| Compound | Space group | System | experiment | Method | Remark | Result |
|---|---|---|---|---|---|---|
| MgZnS2 | P-4m2 | - | - | r2SCAN | - | percent change of axes for 1 percent of volume (a) 0.35; percent change of axes for 1 percent of volume (c) 0.31 |
| C17H20F2N4O3S | P1 | - | - | r²SCAN+rVV10 | - | nearest neighbours (H–N) 1.01 Å; nearest neighbours (C–H) 1.08 Å; nearest neighbours (C–N) 1.32 Å; nearest neighbours (C–F) 1.35 Å; nearest neighbours (C–C) 1.37 Å; nearest neighbours (N–N) 1.37 Å |
| SrPd3P | P4/nmm | - | - | r2SCAN | - | shear modulus 39.3 GPa; Young's modulus 105 GPa; Poisson ratio 0.34; density 7.83 g/cm³; hydrostatic bulk modulus 106 GPa; universal anisotropy index 0.42 |
| ZnS (zinc sulfide) | P3m1 | - | ZnS (F-43m): electron mass = 0.2 m_e (infrared cyclotron resonance in pulsed fields); ZnS (phase not stated): hole mass = 0.59 m_e | HSE06 + spin-orbit coupling | - | electron mass in the lightest direction 0.21 m_e; electron mass in the heaviest direction 0.25 m_e; electron density of states mass 0.20 m_e; effective density of conduction states at 300 K 2.3e+18 per cm³; hole mass 1.3 m_e; hole mass in the lightest direction 1.1 m_e |
| GeSb4S4 | P-3m1 | - | - | r²SCAN+D4 | - | transmittance of daylight through a film 10 nm thick 17 %; width of the hyperbolic range of photon energy 0.00 eV; chroma C* 4; lightness L* 77; redness a* 2; yellowness b* -4 |
| Fm-3m LiCl(100) on Fm-3m Li2S(111) | - | - | - | r²SCAN+rVV10 with HSE06 band edges | - | valence offset (film less substrate) -2.21 eV; conduction offset (film less substrate) 1.36 eV |
| F (fluorine) | I4/m | under 1 GPa pressure | - | HSE06+D3(BJ) | - | lowest optical phonon at the zone centre (negative if imaginary) -55.51 cm⁻¹ |
| Fe6CoSi | P4/mmm | - | - | r²SCAN + spin-orbit coupling | - | magnetic anisotropy constant 0.24 MJ/m³; magnetic anisotropy energy 0.020 meV per magnetic atom; magnetic anisotropy field 0.28 T; magnetic hardness parameter 0.25; bound on the energy product 423 kJ/m³; spin magnetisation 2.17 T |
| BaPd2Ge | R-3m | - | - | r2SCAN | - | colour CIELAB (L*) 76; colour CIELAB (a*) -6; colour CIELAB (b*) 6; colour CIELAB (C*) 8 |
| Tb3YN4 | Cmmm | - | - | r2SCAN | 4f levels left out | energy above hull 0.0 meV/atom; density 8.67 g/cm³ |
| Ca2SiSe4 | Pnma | - | - | HSEsol | - | net moment 0.00 μB per atom |
| BaCo2N2 | I4/mcm | - | - | r2SCAN | - | energy of formation -0.37 eV per atom |